Simulation summary

Calculations on C2 O4 Tl2 (space group No. 14) with r2SCAN yield a volume of 16.1 Å³/atom. Experimentally, it has a volume of 15.88 Å³/atom (296 K, diffraction).
Calculations on Mo1 Os3 (space group No. 59) with HSE06 yield a volume of 14.2 Å³/atom.
Calculations on Mg12Ag6Al (space group R-3) with r2SCAN yield a volume of 19.2 Å³/atom.
Calculations on Cu1 S1 Te1 Y1 (space group No. 166) with r2SCAN yield a volume of 23.7 Å³/atom.
With r2SCANh, we obtain for Cu15RhB16S32 (space group P-4) a volume of 14.1 Å³/atom.
Calculations on Ag1 Cs1 Po1 (space group No. 129) with r2SCAN+D3(BJ)-ATM yield a volume of 37.6 Å³/atom.
Calculations on ordered Mg0.5Cd0.25Hg0.25Te0.5Se0.5 (space group No. 1) with PET-OMAD-S (machine-learned potential) yield a volume of 30.4 Å³/atom.
With r2SCAN, we obtain for Mn2Fe3In3 (space group Immm) a volume of 16.2 Å³/atom.
With r2SCAN+rVV10, we obtain for Rb2Mn2US6 (space group C2/m) a volume of 25.6 Å³/atom.
Calculations on BaAu2SiSe4 (space group I222) with PBEsol yield a volume of 26.3 Å³/atom.
Calculations on Mn1 N6 Na3 Np2 (space group No. 12) with r2SCAN yield a volume of 13.3 Å³/atom.
Calculations on ordered Zn0.5Hg0.5S0.25Se0.75 (space group No. 156) (biaxially strained by +0.8% in the (0001) plane) with GAM yield a volume of 27.9 Å³/atom.
Calculations on Co2IrNi3Ga2 (space group P-4m2) with CHGNet 0.3.0 (machine-learned potential) (remark: doubtful: it relaxed to a cell whose proportions differ from the given one's by over 8%) yield a volume of 11.9 Å³/atom.
Calculations on chalcopyrite ZnGeP2 (space group No. 122) with HSEsol yield a volume of 19.6 Å³/atom. Experiment gives it a volume of 20.05 Å³/atom (diffraction).
With r2SCAN, we obtain for Ga1 O12 Ru2 Sr6 (space group No. 12) a volume of 13.7 Å³/atom.
With PBEsol, we obtain for C3 Mo2 Ta4 (space group No. 156) a volume of 13.1 Å³/atom.
With r2SCAN+U, we obtain for Cs1 Lu1 Mn1 O3 (space group No. 63) a volume of 18.7 Å³/atom.
With LDA, we obtain for Ir2 Ni1 O6 (space group No. 136) a volume of 9.8 Å³/atom.
With r2SCAN+rVV10, we obtain for Bi4 La2 O9 (space group No. 5) a volume of 16.6 Å³/atom.
Calculations on As2 Mn6 Ni1 (space group No. 189) with HISS (remark: doubtful) yield a volume of 17.7 Å³/atom.
With HSE03, we obtain for LaCoPtSi2 (space group P4/nmm) a volume of 17.2 Å³/atom.
Calculations on As3 S6 Sc1 (space group No. 1) with r2SCAN+rVV10 yield a volume of 24.6 Å³/atom.
With LDA, we obtain for ordered Sc0.5Al0.25Ga0.25N (space group No. 12) (biaxially strained by -1.2% in the (001) plane) a volume of 9.7 Å³/atom.
Calculations on Br6 Cs2 Cu1 Pu1 (space group No. 12) with r2SCAN+U yield a volume of 36.2 Å³/atom.
With LDA, we obtain for LuPtSn (space group F-43m) a volume of 22.1 Å³/atom.
With PBE, we obtain for rock-salt YbS a volume of 21.7 Å³/atom. As measured, YbS (Fm-3m) has a volume of 22.87 Å³/atom (diffraction).
With EAM (force field), we obtain for FeCoNi2 (space group P4/mmm) a volume of 11.1 Å³/atom.
With r2SCAN, we obtain for As1 B4 N2 P1 (space group No. 156) (under 12 GPa pressure) a volume of 8.8 Å³/atom.
Calculations on fct CoPt (biaxially strained by -0.75% in the (001) plane) with MEAM (force field) yield a volume of 13.4 Å³/atom. Experimentally, unstrained CoPt (P4/mmm) has a volume of 13.34 Å³/atom (diffraction).
Calculations on As2 In6 N3 P1 (space group No. 156) (P3m1 atomic arrangement with 8% mixed pairs) with r2SCAN yield a volume of 21.1 Å³/atom.
With r2SCAN, we obtain for Hf1 La1 O6 Sb1 (space group No. 149) (biaxially strained by -1% in the (11-20) plane) a volume of 14.2 Å³/atom.
With PBEsol, we obtain for Ga2 In1 Lu2 N5 (space group No. 107) a volume of 11.7 Å³/atom.